DFT results

When half-Heusler lithium zinc arsenide [F-43m] is calculated with G0W0 with spin-orbit coupling, the calculated energy gap is 1.6 eV. In the lab, it shows a band gap of 1.51 eV (300 K, optical absorption edge).